Calculated properties

Ta2SbAsO10 (P-4)
functional: r²SCAN
E_form: -2.15 eV per atom

Mg3In2Sn (Cmmm)
functional: r²SCAN
E_form: -0.09 eV per atom

auricupride (AuCu3)
functional: revTPSS
E_form: -0.03 eV per atom
lab value: formation enthalpy -29 kJ/mol (320 K)

PPd6Y2 (No. 225)
functional: r²SCAN
E_form: -0.88 eV per atom

CuNiPtRu (No. 44)
functional: GGA-PBEsol
E_form: 0.13 eV per atom

ordered Zr0.5Ti0.5S2 (No. 74)
functional: WC
remark: doubtful: it includes the strain energy of another functional's geometry
E_form: -1.56 eV per atom

ordered Hg0.4Zn0.6O (No. 36)
functional: r2SCAN+rVV10
E_form: -1.10 eV per atom

C14H14N2O5 (No. 2)
functional: r2SCAN+rVV10
E_form: -0.33 eV per atom

AgCa3Pd2 (No. 123)
functional: optB86b-vdW
remark: doubtful: it includes the strain energy of another functional's geometry
E_form: -0.59 eV per atom

C7H2Ag2O6 (No. 15)
functional: r2SCAN+rVV10
E_form: -0.52 eV per atom

O24Ta5V7 (No. 6)
functional: r2SCAN+U
E_form: -2.86 eV per atom

CaMgLa2 (Fm-3m)
functional: r²SCAN
E_form: 0.01 eV per atom

CdPb4Te5 (No. 71)
functional: r2SCAN+rVV10
remark: doubtful: it includes the strain energy of another functional's geometry
E_form: -0.46 eV per atom

B4GaP4Sb (No. 82)
functional: LAK
remark: doubtful: it includes the strain energy of another functional's geometry
E_form: -0.22 eV per atom

GeIn2NiO6 (No. 20)
functional: r2SCAN+U
E_form: -1.78 eV per atom

Pt2AuZn (P4/mmm)
functional: r²SCAN
E_form: -0.31 eV per atom